DFT results

[DFT-r2SCAN] PuMn2 (space group R-3m): net magnetic moment μ = 0.8 Bohr magnetons per atom
[rMS-RPBEl] U2Ir2Ga (space group P4/mbm): net magnetic moment μ = 0.1 Bohr magnetons per atom
[DFT-r2SCAN] LaMg₂CrH₈ (space group P3̄m1): net magnetic moment μ = 0.0 Bohr magnetons per atom
[r2SCAN+U] SrMnB₂O₅ (space group Pbca): net magnetic moment μ = 0.0 Bohr magnetons per atom
[DFT-r2SCAN] PrOS (space group Cmce) (remark: 4f moments left out): net magnetic moment μ = 0.0 Bohr magnetons per atom
[DFT-r2SCAN] Gd5In3 (space group I4/mcm): net magnetic moment μ = 0.0 Bohr magnetons per atom
[HSE06+D3] zincblende CdS (space group F4̄3m): net magnetic moment μ = 0.0 Bohr magnetons per atom
[DFT-PBEsol] ilmenite NiTiO3 (space group R-3), -2% uniaxial strain along [0001]: net magnetic moment μ = 0.4 Bohr magnetons per atom [observed: unstrained NiTiO3 (R-3): saturation moment per atom = 0.446 μB (in a saturating field, 1.5 K, pulsed-field magnetisation)]
[DFT-r2SCAN] Y₄BiSb₃ (space group P6₃/mmc): net magnetic moment μ = 0.0 Bohr magnetons per atom
[DFT-r2SCAN] Ni₂IrPd (space group P4/mmm): net magnetic moment μ = 0.0 Bohr magnetons per atom
[DFT-r2SCAN] Mn₂PtZn (space group F4̄3m): net magnetic moment μ = 0.1 Bohr magnetons per atom
[HSE06+D3] TaSbO₄ (space group Pnna): net magnetic moment μ = 0.0 Bohr magnetons per atom
[DFT-r2SCAN] Hf₂NiAl₃ (space group R3̄m): net magnetic moment μ = 0.0 Bohr magnetons per atom
[HSEsol] Cs₂TlMnCl₆, (110) slab, about 8 Å thick, orientation given in the ordered crystal's axes, with bromine in place of the outermost chlorine: net magnetic moment μ = 0.4 Bohr magnetons per atom
[r2SCAN+rVV10] Y₆PtBi₂ (space group P6̄2m): net magnetic moment μ = 0.5 Bohr magnetons per atom
[DFT-PBEsol] Ti₃NiO (space group Cmcm): net magnetic moment μ = 0.0 Bohr magnetons per atom
[r2SCAN+rVV10] La₂PdAg₂Bi₄ (space group P4/nmm): net magnetic moment μ = 0.0 Bohr magnetons per atom
[DFT-r2SCAN] Sr₄RhSb (space group C2/c): net magnetic moment μ = 0.0 Bohr magnetons per atom
[DFT-r2SCAN] half-Heusler ZrCoSb: net magnetic moment μ = 0.0 Bohr magnetons per atom
[r2SCAN+rVV10] Ba2PbInO6 (space group Fm-3m) (remark: the magnetic order is undecided): net magnetic moment μ = 0.1 Bohr magnetons per atom
[DFT-r2SCAN] BaGdO₃ (space group Imma): net magnetic moment μ = 1.2 Bohr magnetons per atom
[r2SCAN+rVV10] K2BaPdV2O8 (space group P-1): net magnetic moment μ = 0.0 Bohr magnetons per atom
[r2SCAN+U] CrWO₄ (space group Pc): net magnetic moment μ = 0.7 Bohr magnetons per atom
[r2SCAN+U] Cs2LiPuCl6 (space group Fm-3m): net magnetic moment μ = 0.5 Bohr magnetons per atom
[vdW-DF3-opt2] Ge₂Te₃ (space group P3̄1m): net magnetic moment μ = 0.0 Bohr magnetons per atom
[optB86b-vdW] Cu₂MnGeSe₃Te (space group Cm): net magnetic moment μ = 0.6 Bohr magnetons per atom
[DFT-r2SCAN] MnPd₄Au₃ (space group I4/mmm): net magnetic moment μ = 0.6 Bohr magnetons per atom
[DFT-r2SCAN] Cu₃(PF₆)F₆ (space group Im3̄m): net magnetic moment μ = 0.0 Bohr magnetons per atom
[DFT-r2SCAN] SmTi₄N₆ (space group Cmcm) (remark: 4f moments left out): net magnetic moment μ = 0.0 Bohr magnetons per atom
[DFT-HSE06] Ba₃AlN₃ (space group P1̄): net magnetic moment μ = 0.0 Bohr magnetons per atom
[r2SCAN+U] BeMnO₂ (space group P4₁2₁2): net magnetic moment μ = 0.0 Bohr magnetons per atom
[r2SCAN+rVV10] GeMoSe₅ (space group Pc): net magnetic moment μ = 0.0 Bohr magnetons per atom